DFT results

According to optPBE-vdW, Hf5Se3S (space group Cm) has a formation energy from the elements of -1.0 eV/atom.
At the r2SCAN+rVV10 level, K3NaSe6Th2 (space group C2/m, monoclinic) shows a number of 3p electrons per potassium atom in filled states of 6.0, an occupied K 3p band center relative to the valence band maximum of -13.08 eV, a number of 6d electrons per thorium atom in filled states of 2.3, a number of 5f electrons per thorium atom in filled states of 0.6, an occupied Th 5f band center relative to the valence band maximum of -1.04 eV and a number of 4p electrons per selenium atom in filled states of 4.8.
According to BEEF-vdW, Al2AsB2P3 (space group P3m1, trigonal) has an average volume per atom of 17 Å^3/atom.
According to r2SCAN+rVV10, AsHgSbSn3 (space group P21/m, monoclinic) has an elastic modulus c46 of 2.0 GPa.
According to HSE06, the Si 2p3/2 core level of FNSi (space group Pmn21, orthorhombic) has a core-level-to-VBM binding energy difference of 99.74 eV.
According to PET-MAD-S 1.6 (machine-learned potential), Cd4Se5Zn (space group R3m, rhombohedral) has a lowest zone-center optical phonon frequency (negative if imaginary) of 25.01 cm-1, a directionally averaged lattice thermal conductivity κ_L at 300 K of 4.809 W m-1 K-1, a κ_L perpendicular to c at 300 K of 4.808 W m-1 K-1 and an average κ_L at 300 K (isotopically pure) of 4.902 W m-1 K-1.
At the r2SCAN+U level, F5MnZn (space group C2/c, monoclinic) shows a minimum manganese–fluorine bond distance d_min of 1.84 angstrom and a minimum zinc–fluorine bond distance d_min of 1.97 angstrom.
At the r2SCAN level, Pb3Mg3(TeO6)(PO4)2 (space group P321) shows an electric field gradient V_zz at Pb of -34.6 ×10²¹ V/m², a (V_xx − V_yy)/V_zz at the Pb site of 0.58, an electric field gradient V_zz at Mg of -1.63 ×10²¹ V/m², a (V_xx − V_yy)/V_zz at the Mg site of 0.64, a magnitude of C_Q(Mg) of 7.86 MHz and a highest ν_NQR(Mg) of 2.21 MHz.
According to r2SCAN, AlCuIrMg3Y3 (space group P-6, hexagonal) has a minimum magnesium–copper bond distance d_min of 2.69 angstrom, a minimum yttrium–iridium bond distance d_min of 2.87 angstrom and a minimum magnesium–aluminum bond distance d_min of 2.96 angstrom.
At the r2SCAN+rVV10 shifted to the HSE06 gap level, RbKH2Br4 (space group I422) shows a RI at 589 nm (polarization ⊥ c) of 1.82 and a refractive index n in the crystallographic c direction at λ = 589 nm of 1.64.
According to r2SCAN, AlCoHfNi (space group F-43m, cubic) has a minimum hafnium–cobalt bond distance d_min of 2.62 angstrom and a minimum nickel–aluminum bond distance d_min of 2.62 angstrom.
At the r2SCAN level, CrGeV (space group Pnma, orthorhombic) shows an electric field gradient V_zz at V of 0.41 ×10²¹ V/m², a (V_xx − V_yy)/V_zz at the V site of 0.64, a magnitude of C_Q(V) of 0.513 MHz, a highest ν_NQR(V) of 0.105 MHz, an electric field gradient V_zz at Cr of 2.89 ×10²¹ V/m² and a (V_xx − V_yy)/V_zz at the Cr site of 0.43.
At the r2SCAN+rVV10 shifted to the HSE06 gap level, AsSeTe (space group C2/m, monoclinic) shows a calculated absorption edge offset above E_g of 0.14 eV, a direct absorption edge (α = 10 μm⁻¹) of 1.34 eV, an optical absorption coefficient for vertical transitions at a wavelength of 589 nm of 46 per μm and an ideal solar cell efficiency for a 0.5 μm thick absorber with direct absorption only of 19.7 %.
According to r2SCAN, Cl6GeMgNa2 (space group R3, rhombohedral) has an E(VB) − E(VB−1) of 0.97 eV.
According to r2SCAN, Ca2Cu3MgSn4 (space group P-4m2, tetragonal) has a minimum copper–tin bond distance d_min of 2.54 angstrom, a minimum magnesium–tin bond distance d_min of 2.77 angstrom and a minimum calcium–copper bond distance d_min of 3.32 angstrom.
According to HSE06, Br5Cs2MoO (space group I4mm, tetragonal) (remark: without LO-TO splitting) has a highest phonon wavenumber at q = 0 (without LO–TO splitting) of 1021 cm-1.
According to r2SCAN, sillenite Bi12GeO20 has a number of 4p electrons per germanium atom in filled states of 1.0, an occupied Ge 4p band center relative to the valence band maximum of -3.76 eV, a number of 2p electrons per oxygen atom in filled states of 5.0 and an occupied O 2p band center relative to the valence band maximum of -2.33 eV.
According to MGGAC, Br3IK2Mg (space group Immm, orthorhombic) (at p = 1.5 GPa) has a strong optical absorption onset E_onset at 10 μm⁻¹ of 6.492 eV, a reflectance at 589 nm of 6.786 %, a n(589 nm) of 1.704, a k at 589 nm of 0.000, a n(193 nm) of 2.177 and a k at 193 nm of 0.141.
According to HSE06+SOC, AgCuIn2Se4 (space group I-42m, tetragonal) has a n_i at 600 K of 3.9e+16 per cm³ and a n_i at 900 K of 5.5e+17 per cm³.
At the r2SCAN+U level, AsFeO4 (space group P-1, triclinic) shows a maximum atomic magnetic moment μ_max of 3.89 μB, a saturation magnetisation μ_0M_s of 0.00 T and an energy by which FM order is favored over the best competing order of -26 meV per magnetic atom. Measurements on AsFeO4 (P21/c) find an ordered moment of 4.01 μB (for Fe, 4.2 K, time-of-flight neutron powder diffraction).
At the PET-OMAD-S (machine-learned potential) level, Ga5In2P7 (space group I-4m2, tetragonal) shows a c44 of 48.93 GPa, a ν_VRH of 0.281, an empirically estimated Vickers hardness of 5.701 GPa, an aggregate compressional wave velocity V_P of 5.324 km/s, a v_t (polycrystal) of 2.937 km/s and a Debye temperature from elastic constants of 350.2 K.
At the r2SCAN level, BaNiSn3 (space group I4mm, tetragonal) shows an unscreened plasma energy ħω_pl of 4.2 eV, a square root of the mean-square Fermi velocity of 0.66 ×10⁶ m/s, a logarithmic moment ω_ln of the Eliashberg function of 12 meV, a λ-weighted rms phonon frequency √⟨ω²⟩ of 14 meV, a λ⟨ω²⟩ of 61 meV² and a phonon energy at which the cumulative electron-phonon coupling λ(ω) reaches half its total of 12 meV.
According to r2SCAN, CaIn2Pd4Sr (space group P-6m2, hexagonal) has an electronic DOS at the Fermi energy of 0.40 per eV per atom.
According to r2SCAN, CaCu3Ga2O12Ta2 (space group Pn-3, cubic) has a formation energy relative to the convex hull of 47 meV per atom, a cohesive energy (E_coh) of 5.66 eV/atom, a theoretical density of 7.40 g/cm3 and a ΔE_f with SOC of -2.185 eV/atom.